Ba3GeS5 (Pnma), p-type carriers by HSE06+SOC -> maximum power factor per unit relaxation time (PF/τ) at room temperature 8.3 ×10¹⁰ W/(m K² s), maximum power factor per unit relaxation time (PF/τ) at 600 K 12 ×10¹⁰ W/(m K² s), maximum power factor per unit relaxation time (PF/τ) at 900 K 13 ×10¹⁰ W/(m K² s)
TaNO (C2/m), -2.4% equibiaxial strain in (100) by DFT (r2SCAN) -> unit-cell parameter a 13.28 Å, lattice parameter b 3.765 Å, cell parameter along the c axis 6.561 Å, density 8.882 g/cc, average nearest-neighbor distance 1.927 Å, shortest N–neighbor distance in the first coordination shell 1.927 Å; vs experiment: TaNO (C2/m): a = 12.931, b = 3.874, c = 6.698 Å (powder X-ray diffraction, on the paper's own axes)
TiOF (P21/c) by r2SCAN+rVV10 -> B0 154 GPa
VMn5Al4 (P4/mmm) by DFT (r2SCAN) -> fractional change in magnetic moment per fractional change in volume 1.01, B 91.4 GPa
Sr2ZnGaN (P21/m) by DFT (r2SCAN) (remark: metallic, and in good metals electrons carry most of the heat) -> B/G ratio 2.20, longitudinal elastic wave velocity (vl) 3.91 km/s, transverse acoustic velocity 2.08 km/s, mean sound velocity vm 2.32 km/s, Debye temperature TD 240 K, κ_min 0.54 W/m·K
Hf2Co6B(111) (Fm-3m), film thickness 17.2 Å by DFT (r2SCAN) -> average nearest-neighbor distance 2.102 Å, slab thickness d between the centres of the outermost atoms 15.26 Å, separation of the closest pair of atoms 1.941 Å
I41/a SrMoO4(001) on F-43m GaAs(110), fit 2 by r2SCAN+rVV10 -> interfacial work of separation 0.529 J m-2, shortest film–substrate distance 2.07 Å, dipole-induced potential shift at the interface -0.945 eV
PrYCu2O2S2 (P4mm) by DFT (r2SCAN) -> formation energy -2.19 eV per atom
K2S3(100) (Cmc21), film thickness 14.3 Å by DFT (PBEsol) -> surface EA 3.48 eV
C14H10F2N2 (P21/c) by r2SCAN+rVV10 -> number of 2p electrons per carbon atom in filled states 2.7, occupied C 2p band center relative to the valence band maximum -5.29 eV, number of 1s electrons per hydrogen atom in filled states 0.7, occupied H 1s band center relative to the valence band maximum -6.33 eV, number of 2p electrons per nitrogen atom in filled states 3.3, occupied N 2p band center relative to the valence band maximum -3.80 eV
PtSe2/BiOI heterobilayer by r2SCAN+rVV10 with HSE06 band edges (remark: this method failed a lab check: barrier for holes) -> valence band offset ΔEv (positive if lower in the top layer) -0.917 eV
Ca4N2Se (Cmcm) by DFT (r2SCAN) -> B/G ratio 1.72, longitudinal elastic wave velocity (vl) 6.11 km/s, transverse acoustic velocity 3.50 km/s, mean sound velocity vm 3.89 km/s, Debye temperature TD 429 K, κ_min 1.0 W/m·K
LaYFe2CGe2 (Cm), -0.5% [100] uniaxial strain by DFT (PBEsol) -> volume 16.6 Å3/atom
Ti4P3 (I-43d) by DFT (r2SCAN) -> net spin moment 0.00 μ_B/atom
MnFe5 (Cm) by DFT (r2SCAN) -> density 7.35 g/cc
Er2Mn2O7 (Fd-3m) by r2SCAN+U -> average Er vibrational frequency ωav 128 1/cm, average Mn vibrational frequency ωav 336 1/cm, average O vibrational frequency ωav 464 1/cm
BaHf2O5 (C2/m), O-site N (N_O), Wyckoff position 4i (0.24, 0, 0.9), at the chemical potential limit that most favours the defect by r2SCAN with HSE06 band edges (remark: further charges may be stable) -> charge-state -1 formation energy (EF at the VB maximum) 2.87 eV
KAuSe5 (Ibam) by r2SCAN+rVV10 -> average partial charge on potassium by Bader partitioning 0.83 e, average partial charge on gold by Bader partitioning -0.02 e, average partial charge on selenium by Bader partitioning -0.16 e
Li2SeCl6 (R-3) by r2SCAN+rVV10 shifted to the HSE06 gap -> long-wavelength index of refraction 2.20, high-frequency dielectric constant ε∞ 4.83, real part of the complex refractive index at 589 nm 2.34, static electronic birefringence 0.047, refractive-index anisotropy at 589 nm 0.056, Abbe number Vd 11
Mn3RuGaSb5 (P3m1) by r2SCAN+rVV10 -> density 7.10 g/cc, energy relative to competing phases 55 meV/atom
ErPdSb (F-43m) by B3LYP (remark: 4f levels left out) -> calculated lowest direct bandgap 1.39 eV
FeNiB2 (Amm2) by DFT (r2SCAN) -> net spin moment 0.00 μ_B/atom
PtIn3 (I4/mmm) by vdW-DF-cx (remark: without LO-TO splitting) -> ω_max(Γ) 153 1/cm
CaRuO4 (P-1) by DFT (r2SCAN) -> Curie–Weiss temperature -81 K